{"compound": "(110) monoclinic Se4Ti3 surface", "space_group": "C2/m, no. 12", "system": "13.3 Å film", "method": "DFT-HSE06", "work function Φ [eV]": 4.52}
{"compound": "bixbyite-type N3U2", "method": "DFT-r2SCAN", "reflectivity (450 nm) [%]": 33, "reflectivity (550 nm) [%]": 28, "reflectivity (633 nm) [%]": 25, "reflectivity (650 nm) [%]": 23}
{"compound": "tetragonal AgAlSe4Zn2", "space_group": "I-42m, no. 121", "system": "Zn-site vacancy, in the growth that favours it most", "method": "r2SCAN with HSE06 band edges", "remark": "further charges may be stable", "defect formation energy at the valence band maximum (q = +3) [eV]": 2.22, "defect formation energy at the valence band maximum (q = +2) [eV]": 1.82, "defect formation energy at the valence band maximum (q = 0) [eV]": 1.96, "defect formation energy at the valence band maximum (q = -1) [eV]": 2.04, "defect formation energy at the valence band maximum (q = -2) [eV]": 3.09}
{"compound": "film of LaP(100) on PbZrO3(001)", "method": "r2SCAN+rVV10", "separation work [J m-2]": 2.01, "minimum distance across the interface d_min [Å]": 2.54, "interfacial dipole shift [eV]": 0.90}
{"compound": "triclinic C30H48O", "space_group": "P1, no. 1", "method": "r2SCAN+rVV10", "C–H nearest-neighbor distance [Å]": 1.08, "C–O nearest-neighbor distance [Å]": 1.22, "nearest-neighbour C–C distance [Å]": 1.34}
{"compound": "Sr3WN4", "space_group": "Pmn21", "method": "DFT-r2SCAN", "effective LO phonon energy ħω_LO [meV]": 50}
{"compound": "monoclinic NiO6Y3", "space_group": "P2_1/c, no. 14", "method": "r2SCAN+U", "largest site-resolved magnetic moment [μ_B]": 1.00, "saturation magnetic polarisation J_s [T]": 0.00, "lowest energy among non-FM spin configurations, referenced to FM [meV per magnetic atom]": -6}
{"compound": "trigonal S6Se2Sn3Ti", "space_group": "P3m1, no. 156", "system": "neutral Li interstitial, 36-atom cell, from the pure elements", "method": "r2SCAN+D3(BJ)", "remark": "doubtful", "ΔE_f [eV]": -2.14}
{"compound": "tetragonal CCr2Ni2Se2Si6Th4", "space_group": "I4/mmm, no. 139", "method": "DFT-r2SCAN", "volume per atom [Å3/atom]": 18.1}
{"compound": "triclinic Hf2N2O", "space_group": "P1, no. 1", "method": "DFT-r2SCAN", "E_hull [meV per atom]": 2, "cohesive energy per atom [eV atom⁻¹]": 7.49, "D_calc [g/cc]": 10.48, "formation energy per atom including spin-orbit coupling [eV atom⁻¹]": -2.462}
{"compound": "triclinic B4O11Sc2Sr2", "space_group": "P-1, no. 2", "system": "electrons", "method": "HSE06 + spin-orbit coupling", "remark": "The electrons are so heavy that they may hop rather than move in bands, which the calculation assumes", "Seebeck coefficient S at T = 900 K and doping concentration 1e+18 cm⁻³ [uV/K]": -844, "Seebeck coefficient S at T = 900 K and doping concentration 1e+19 cm⁻³ [uV/K]": -645, "Seebeck coefficient S at T = 900 K and doping concentration 1e+20 cm⁻³ [uV/K]": -447, "Seebeck coefficient S at T = 900 K and doping concentration 1e+21 cm⁻³ [uV/K]": -251}
{"compound": "AgCuSb2Se4", "space_group": "C2", "method": "r2SCAN+rVV10", "C11 [GPa]": 78.9, "C12 [GPa]": 36.4, "C13 [GPa]": 40.7, "C22 [GPa]": 29.3, "C23 [GPa]": 31.8, "C33 [GPa]": 84.0}
{"compound": "orthorhombic HfSi4Ta6Ti", "space_group": "Amm2, no. 38", "method": "DFT-HSE06", "theoretical band-gap energy [eV]": 0.00}
{"compound": "monoclinic AgO8ScSe2", "space_group": "C2/m, no. 12", "method": "DFT-r2SCAN", "specific heat capacity at constant volume c_V (T = 298 K) [J g⁻¹ K⁻¹]": 0.507}
{"compound": "orthorhombic B2BeSc", "space_group": "Cmcm, no. 63", "system": "spin-orbit: if heavy", "method": "isotropic Eliashberg theory in r2SCAN", "isotropic Eliashberg T_c (r2SCAN, SOC-corrected where applicable) [K]": 0.0}
{"compound": "tetragonal AgBaInSn2", "space_group": "I4mm, no. 107", "method": "DFT-r2SCAN", "enthalpy of formation [eV atom⁻¹]": -0.46}
{"compound": "rhombohedral ordered Hg0.5Zn0.5S", "space_group": "R3m, no. 160", "method": "DFT-HSE06", "volume per atom [Å3/atom]": 22.8}
{"compound": "(101) tetragonal Al2Co3Mo surface", "space_group": "P4/mmm, no. 123", "system": "13.1 Å film", "method": "DFT (LDA)", "remark": "doubtful: it includes the strain energy of another functional's geometry", "γ_surf [J m-2]": 3.16}
{"compound": "olivine-type Cd2GeO4", "space_group": "Pnma", "method": "DFT-r2SCAN", "volume per atom [Å3/atom]": 13.8, "experiment": "volume 13.54 Å³/atom (diffraction)"}
{"compound": "rhombohedral BiKTe2", "space_group": "R-3m, no. 166", "system": "at 300 K", "method": "r2SCAN+rVV10", "lattice thermal conductivity κ_L in the a direction [W m⁻¹ K⁻¹]": 1.8, "b-axis lattice thermal conductivity [W m⁻¹ K⁻¹]": 1.8, "κ_L along c [W m⁻¹ K⁻¹]": 1.4}
{"compound": "tetragonal GaY2", "space_group": "I4/mmm, no. 139", "method": "DFT-HSE06", "elastic modulus C13 [GPa]": 43.81, "elastic modulus C33 [GPa]": 83.63, "elastic modulus C44 [GPa]": 48.47, "ν (Hill average)": 0.232, "v_L (polycrystal) [km s⁻¹]": 4.495, "shear sound speed (polycrystalline) [km s⁻¹]": 2.655}
{"compound": "monoclinic BaBi2O4", "space_group": "C2/m, no. 12", "system": "Bi-site Po", "method": "the study of a defect in HSE06 (with r2SCAN+rVV10's lattice and size correction)", "HSE06 acceptor ionisation energy of the defect, measured from the top of the valence band [eV]": 2.85, "depth of the deepest CTL from the closest band edge (HSE06 hybrid functional) [eV]": 0.93, "dopant donor level below the CBM (HSE06) [eV]": 0.93}
{"compound": "Ba4Si3Br2", "space_group": "P21/c", "method": "r2SCAN+rVV10", "hole effective mass m_h* at 3° from [001] [m_e]": 0.71, "hole effective mass at 3 degrees from the direction perpendicular to the bc plane [m_e]": 1.9, "m_h* (∥ b) [m_e]": 3.2}
{"compound": "cubic Co6InSc12", "space_group": "Im-3, no. 204", "method": "r2SCAN + spin-orbit coupling", "orbital moment of Sc for a-axis magnetisation [μ_B]": -0.002, "orbital moment of Co for a-axis magnetisation [μ_B]": 0.032}